Calculated properties

r2SCAN gives orthorhombic KTa3O6(TeO3)2 (space group Pbcm) a heat of formation of -2.40 eV per atom.

PBEsol gives CuCdGaS3 (space group Cm) a heat of formation of -0.59 eV per atom.

r2SCAN gives trigonal PdAlIrO6 (space group P-31c) a heat of formation of -1.32 eV per atom.

vdW-DF gives KTlGeCl6 (space group F-43m) a heat of formation of -1.56 eV per atom.

PET-OMat-S (machine-learned potential) gives rhombohedral TaWRu4In2 (space group R-3m) (superlattice with 2/2 periodicity) a heat of formation of -0.08 eV per atom.

r2SCAN predicts that orthorhombic CrNi2Ir (space group Pmma) has a heat of formation of -0.05 eV per atom.

r2SCAN predicts that triclinic Ag3(AsO4)2 (space group P-1) has a heat of formation of -0.77 eV per atom.

r2SCAN+U gives ZnWO4 (space group P-1) a heat of formation of -2.06 eV per atom. In experiments on ZnWO4 (monoclinic, P2/c), the formation enthalpy is -1230.9 kJ/mol (298 K).

r2SCAN+rVV10 predicts that monoclinic Co3Ag3Sb4 (space group Pm) has a heat of formation of 0.03 eV per atom.

r2SCAN predicts that tetragonal Zr2MnRh (space group P4/mmm) has a heat of formation of -0.40 eV per atom.

r2SCAN+U gives trigonal BaCoAtO6 (space group P312) a heat of formation of -1.29 eV per atom.

vdW-DF3-opt2 predicts that La4Zn3Ga (space group R-3m) has a heat of formation of -0.40 eV per atom.

HSE06 gives ScCu2 (space group Imma) a heat of formation of -0.21 eV per atom.

r2SCAN gives trigonal Hf2SeS (space group P-3m1) a heat of formation of -1.37 eV per atom.

r2SCAN gives orthorhombic CsTbZnO3 (space group Cmcm) a heat of formation of -2.47 eV per atom.

r2SCAN gives rhombohedral CoGaV3Se8 (space group R3m) a heat of formation of -0.80 eV per atom.

r2SCAN predicts that monoclinic La2IrCu2 (space group C2/m) has a heat of formation of -0.40 eV per atom.

r2SCAN+rVV10 predicts that orthorhombic Zr2AuCu (space group Pmm2) (remark: doubtful: it includes the strain energy of another functional's geometry) has a heat of formation of -0.31 eV per atom.

r2SCAN predicts that orthorhombic La2AgAu3 (space group Fmmm) has a heat of formation of -0.75 eV per atom.

r2SCAN predicts that orthorhombic IrPS (space group Pmn21) has a heat of formation of -0.84 eV per atom.

r2SCAN gives fcc Cu a heat of formation of 0.00 eV per atom.

r2SCAN+rVV10 predicts that triclinic C11H12N2O9 (space group P-1) has a heat of formation of -0.37 eV per atom.

SCAN+rVV10 gives fluorite-type SnO2 (space group Fm-3m) a heat of formation of -1.68 eV per atom. As measured, SnO2 (rutile, P42/mnm) has a formation enthalpy of -138.8 kcal/mol.

r2SCAN+rVV10 gives orthorhombic Ag2Te2S5 (space group Ima2) a heat of formation of 0.00 eV per atom.

r2SCAN+rVV10 gives orthorhombic EuUTe4 (space group Imm2) a heat of formation of -1.18 eV per atom.

r2SCAN predicts that orthorhombic Rb2Na2Mg3ZnAs4 (space group Fmm2) has a heat of formation of -0.72 eV per atom.

r2SCAN+U predicts that monoclinic CuMg5O6 (space group C2) has a heat of formation of -2.66 eV per atom.

PBEsol gives cubic NaBrO3 (space group P213) a heat of formation of -0.64 eV per atom. Experiment gives NaBrO3 (P213) a formation enthalpy of -334.1 kJ/mol (298.15 K, National Bureau of Standards evaluation of thermochemical measurements).

PBEsol gives NbAu6Zn (space group P4/mmm) a heat of formation of -0.03 eV per atom.

AM05 predicts that monoclinic La2PdSn3 (space group Cm) (remark: doubtful: it includes the strain energy of another functional's geometry) has a heat of formation of -0.79 eV per atom.

r2SCAN+SOC predicts that WC2 (space group R-3m) has a heat of formation of 1.09 eV per atom.

MS0 predicts that rock-salt InP (space group Fm-3m) has a heat of formation of 0.07 eV per atom. When InP (F-43m) is measured, the formation enthalpy is -75 kJ/mol (298 K, thermochemical tables).